Simulation summary

r2SCAN meta-GGA predicts that ZrOSe (P4/nmm) has a lowest optical phonon at the zone centre (negative if imaginary) of 147.8 cm⁻¹, a mean linear thermal expansion coefficient at 300 K of 9.888 10⁻⁶/K, a thermal expansion coefficient across the c axis at 300 K of 6.646 10⁻⁶/K, a thermal expansion coefficient along the c axis at 300 K of 16.37 10⁻⁶/K, a mean Grüneisen parameter at 300 K of 1.849 and a heat capacity at constant pressure at 300 K of 65.07 J/(mol K). r2SCAN meta-GGA predicts that the Ni-Rh-Ga compound Ni2RhGa (I-4m2) has an energy above hull of 59 meV/atom, a cohesive energy of 4.71 eV/atom, a states at Fermi level of 0.62 per eV per atom, an unenhanced Sommerfeld coefficient of 5.84 mJ/(mol K²) and a density of 9.91 g/cm³. r2SCAN meta-GGA gives the strontium palladium platinum germanide Sr2Pd3PtGe4 (P-4m2) an energy above hull of 31 meV/atom, a cohesive energy of 4.45 eV/atom, a states at Fermi level of 0.44 per eV per atom, an unenhanced Sommerfeld coefficient of 10.3 mJ/(mol K²), a density of 8.24 g/cm³ and a formation energy with spin-orbit coupling of -0.731 eV/atom. r2SCAN meta-GGA gives the Nb-Co-Zn compound NbCo2Zn (Fm-3m) an energy above hull of 0.0 meV/atom, a cohesive energy of 4.52 eV/atom, a states at Fermi level of 0.30 per eV per atom, an unenhanced Sommerfeld coefficient of 2.80 mJ/(mol K²) and a density of 8.82 g/cm³. PET-OMAD-S (machine-learned potential) predicts that beta-tellurium(VI) oxide (TeO3) has a lowest optical phonon at the zone centre (negative if imaginary) of 165.6 cm⁻¹, a mean linear thermal expansion coefficient at 300 K of 10.74 10⁻⁶/K, a thermal expansion coefficient across the c axis at 300 K of 14.76 10⁻⁶/K, a thermal expansion coefficient along the c axis at 300 K of 2.683 10⁻⁶/K, a mean Grüneisen parameter at 300 K of 1.053 and a heat capacity at constant pressure at 300 K of 75.72 J/(mol K). r2SCAN meta-GGA gives vanadia (V2O5) (Cc) a vibrational entropy (100 K) of 37.1 J/(mol K), a vibrational entropy (200 K) of 90.3 J/(mol K), a vibrational entropy (298 K) of 135.1 J/(mol K), a vibrational entropy (600 K) of 235.2 J/(mol K) and a vibrational entropy (1000 K) of 318.5 J/(mol K). Experiment gives V2O5 (Pmmn) a standard entropy of 131 J/(mol K) (298.15 K, evaluated compilation). r2SCAN meta-GGA gives Sr2Pd4SbAs3 (P-4m2) an energy above hull of 40 meV/atom, a cohesive energy of 3.92 eV/atom, a states at Fermi level of 0.46 per eV per atom, an unenhanced Sommerfeld coefficient of 10.8 mJ/(mol K²), a density of 7.56 g/cm³ and a formation energy with spin-orbit coupling of -0.803 eV/atom. PBEsol+DMFT gives the titanium molybdenum germanide TiMoGe2 (Imm2) an electronic heat capacity coefficient γ of 7.024 mJ/(mol K²). PBEsol+DMFT predicts that BaSrNiSbO6 (F-43m) has an electronic heat capacity coefficient γ of 10.55 mJ/(mol K²). PBEsol+DMFT gives the titanium oxide Ti6O (P-31m) (-1.2% biaxial strain in the (11-20) plane) an electronic heat capacity coefficient γ of 13.783 mJ/(mol K²). r2SCAN meta-GGA predicts that the titanium niobium nitride Ti3NbN4 (Pm-3m) has a lowest optical phonon at the zone centre (negative if imaginary) of 188.2 cm⁻¹, a mean linear thermal expansion coefficient at 300 K of 7.284 10⁻⁶/K, a mean Grüneisen parameter at 300 K of 2.041, a heat capacity at constant pressure at 300 K of 156.00 J/(mol K) and an entropy at 298.15 K of 145.84 J/(mol K). r2SCAN+U predicts that the iron platinum oxide FePtO4 (I4_1md) has an energy above hull of 30 meV/atom, a states at Fermi level of 0.22 per eV per atom, an unenhanced Sommerfeld coefficient of 3.18 mJ/(mol K²), a density of 8.14 g/cm³ and a formation energy with spin-orbit coupling of -1.062 eV/atom. r2SCAN meta-GGA predicts that the Mg-Rh-Pd compound Mg2RhPd9 (P4/mmm) has an energy above hull of 38 meV/atom, a cohesive energy of 4.11 eV/atom, a states at Fermi level of 1.03 per eV per atom, an unenhanced Sommerfeld coefficient of 29.2 mJ/(mol K²) and a density of 10.23 g/cm³. r2SCAN meta-GGA gives BaCa2Zn4 (Immm) an energy above hull of 60 meV/atom, a cohesive energy of 1.94 eV/atom, a states at Fermi level of 0.71 per eV per atom, an unenhanced Sommerfeld coefficient of 11.76 mJ/(mol K²) and a density of 4.17 g/cm³. r2SCAN, harmonic predicts that AgHg2BS4 (I-42m) has a ratio of the lowest phonon gap's upper edge to its lower (1 if there is no gap) by r2SCAN of 1.46, a zero-point energy by r2SCAN of 41.4 meV per atom and a vibrational entropy at 298 K by r2SCAN of 288.8 J/(mol K). PBEsol+DMFT predicts that the platinum palladium selenide PtPd2Se6 (C2/m) has an electronic heat capacity coefficient γ of 7.362 mJ/(mol K²).